## Hf2Ge [I4/mcm], +1.5% biaxial strain in the (001) plane
PBE+SOC results
electronic density of states near the Fermi level (within about 0.2 eV): 0.407 states/eV per atom

## gray tin (Sn)
LDA (VWN) results
remark: doubtful
electronic density of states near the Fermi level (within about 0.2 eV): 0.079 states/eV per atom

## C1 Ge1 Ti2 [No. 194], lattice fixed to that of Ti2CS
PBE results
remark: doubtful
electronic density of states near the Fermi level (within about 0.2 eV): 0.599 states/eV per atom

## Nb2InC MAX phase
LDA results
electronic density of states near the Fermi level (within about 0.2 eV): 0.445 states/eV per atom

## body-centered tetragonal In, under +1.5% shear between [001] and [100]
PBE results
electronic density of states near the Fermi level (within about 0.2 eV): 0.463 states/eV per atom
average vF: 14.39 10⁵ m/s
strain energy Es: 0.200 meV/atom
shearing stress (τ): 0.110 GPa

## C1 N2 Nb1 Zr2 [No. 156]
LDA (VWN) results
electronic density of states near the Fermi level (within about 0.2 eV): 0.312 states/eV per atom

## LaPd2As2 [I4/mmm]
r2SCAN+SOC results
electronic density of states near the Fermi level (within about 0.2 eV): 0.305 states/eV per atom

## Ge1 Ta1 [No. 194]
optB88-vdW results
electronic density of states near the Fermi level (within about 0.2 eV): 0.904 states/eV per atom
average vF: 3.732 10⁵ m/s

## Al1 Co1 [No. 198], lattice fixed to that of PtAl
PBE results
electronic density of states near the Fermi level (within about 0.2 eV): 1.148 states/eV per atom
spin polarisation in the vicinity of the Fermi level: -47.25 %
maximum atom-resolved spin moment: 0.905 μ_B

## In2GaP3 [P-3m1]
WC results
electronic density of states near the Fermi level (within about 0.2 eV): 0.493 states/eV per atom

## V3Co [Pm-3n]
LDA (VWN) results
remark: doubtful
electronic density of states near the Fermi level (within about 0.2 eV): 0.784 states/eV per atom

## 9R Li, under +1.12% shear between [11-20] and [0001]
PBEsol results
electronic density of states near the Fermi level (within about 0.2 eV): 0.496 states/eV per atom
average vF: 7.710 10⁵ m/s
direction-averaged Drude plasma frequency: 6.531 eV
ρ0λ averaged over transport directions: 9.543 10⁻¹⁶ Ω m²
strain energy Es: 0.046 meV/atom
shearing stress (τ): 0.060 GPa
measured: unstrained Li (Im-3m): plasma energy 6.4 eV (by fitting optical data)

## NbS [P-6m2]
r2SCAN results
electronic density of states near the Fermi level (within about 0.2 eV): 0.599 states/eV per atom
average vF: 5.780 10⁵ m/s

## Ca3 Ge1 N1 [No. 221]
PBE results
electronic density of states near the Fermi level (within about 0.2 eV): 0.760 states/eV per atom

## Mo1 N4 Ta1 W2 [No. 156]
PBE results
electronic density of states near the Fermi level (within about 0.2 eV): 0.326 states/eV per atom
G_Hill: 218.5 GPa
VRH-averaged elastic modulus E: 543.8 GPa
C11: 628.8 GPa
C12: 215.5 GPa
C13: 193.1 GPa

## Al5 Mo1 Ti1 W1 [No. 123]
PBE results
electronic density of states near the Fermi level (within about 0.2 eV): 0.706 states/eV per atom

## Ga2 Li3 [No. 166], under +3.6% shear between [0001] and [11-20]
PBE results
electronic density of states near the Fermi level (within about 0.2 eV): 0.180 states/eV per atom
direction-averaged Drude plasma frequency: 5.710 eV
ρ0λ averaged over transport directions: 15.21 10⁻¹⁶ Ω m²

## Ti2InC [P63/mmc], at 7.5 GPa
PBE results
electronic density of states near the Fermi level (within about 0.2 eV): 0.298 states/eV per atom

## Ag1 Cu1 Ti2 [No. 156], lattice fixed to that of AgCuAl2
WC results
electronic density of states near the Fermi level (within about 0.2 eV): 0.828 states/eV per atom
average vF: 2.044 10⁵ m/s

## antiperovskite MgCNi3, -1.2% (001) biaxial strain
PW91 results
electronic density of states near the Fermi level (within about 0.2 eV): 0.866 states/eV per atom
strain energy Es: 3.637 meV/atom
mean in-plane stress (negative in compression): -4.408 GPa

## B2 MgTl [No. 221]
PBE results
electronic density of states near the Fermi level (within about 0.2 eV): 0.415 states/eV per atom
average vF: 11.99 10⁵ m/s

## Al5 Nb1 Ti1 W1 [No. 123]
r2SCAN results
electronic density of states near the Fermi level (within about 0.2 eV): 0.441 states/eV per atom

## Au1 Hf2 [No. 139], +2.4% (001) biaxial strain
PBEsol results
electronic density of states near the Fermi level (within about 0.2 eV): 0.431 states/eV per atom
average vF: 4.173 10⁵ m/s
direction-averaged Drude plasma frequency: 3.527 eV
in-plane Drude plasma frequency: 3.677 eV
intraband plasma frequency ωp (E ∥ c): 3.207 eV
ρ0λ averaged over transport directions: 20.37 10⁻¹⁶ Ω m²

## Fe1 O1 [No. 225], -0.5% (001) biaxial strain
LAK results
electronic density of states near the Fermi level (within about 0.2 eV): 0.564 states/eV per atom
average vF: 3.537 10⁵ m/s
spin polarisation in the vicinity of the Fermi level: -99.98 %
maximum atom-resolved spin moment: 3.695 μ_B
measured: Fe1 O1 (Fm-3m): ordered moment 4.03 μB (for Fe, for the composition Fe₀.₉₉O, at 8 K, by neutron diffraction, on a powder)